| Element | Ionization energy (kJ/mol) |
|---|---|
| Np | 605 |
| Eu | 547 |
| O | 1314 |
| Co | 760 |
| Hg | 1007 |
| Ac | 519 |